rhombohedral Zn3Al2Te6 in R3
functional: r²SCAN and r²SCAN+rVV10
n (E ⊥ c): 2.703
refractive index for light polarized along the c axis: 2.744

monoclinic Na(N2H4)2(BH4) in Cc
functional: DFT (r2SCAN)
RI for light linearly polarised in the direction θ = 23° (from z), φ = 180° (from x): 1.524
n_b: 1.528
RI for light linearly polarised in the direction θ = 67° (from z), φ = 0° (from x): 1.542

hexagonal AgCuSc2O4 in P-6m2
functional: DFT (r2SCAN)
n (E ⊥ c): 2.379
refractive index for light polarized along the c axis: 2.251

tetragonal TiGeO4 in I-4m2
functional: DFT (r2SCAN)
n (E ⊥ c): 2.196
refractive index for light polarized along the c axis: 2.220

Tl4SiS4 in Cc
functional: DFT (r2SCAN)
RI for light linearly polarised in the direction θ = 28° (from z), φ = 180° (from x): 2.620
RI for light linearly polarised in the direction θ = 62° (from z), φ = 0° (from x): 2.701
n_b: 2.748

tetragonal Cd2SeS in I-42d
functional: r²SCAN and r²SCAN+rVV10
n (E ⊥ c): 2.446
refractive index for light polarized along the c axis: 2.451
expt.: Cd2SeS (alloy, P63mc): refractive index = 2.35 (film, transmission)

orthorhombic Ba2YAlS5 in Cmc21
functional: DFT (r2SCAN)
refractive index n_a (E ∥ a): 2.247
n_b: 2.190
refractive index for light polarized along the c axis: 2.170

tetragonal AgInSiSe4 in I-4
functional: r²SCAN and r²SCAN+rVV10
n (E ⊥ c): 2.670
refractive index for light polarized along the c axis: 2.651

Cu4HfSe4 in I-42m
functional: DFT (r2SCAN)
n (E ⊥ c): 2.858
refractive index for light polarized along the c axis: 2.870

monoclinic BaSrMgSi2O7 in P21
functional: DFT (r2SCAN)
n_b: 1.657
RI for light linearly polarised in the direction θ = 2° (from z), φ = 0° (from x): 1.659
RI for light linearly polarised in the direction θ = 88° (from z), φ = 180° (from x): 1.679

orthorhombic Ba2CaBi2 in Cmc21
functional: r²SCAN and r²SCAN+rVV10
refractive index n_a (E ∥ a): 2.939
n_b: 2.874
refractive index for light polarized along the c axis: 2.916

BaGeSi3O9 in P-6c2
functional: DFT (r2SCAN)
n (E ⊥ c): 1.678
refractive index for light polarized along the c axis: 1.658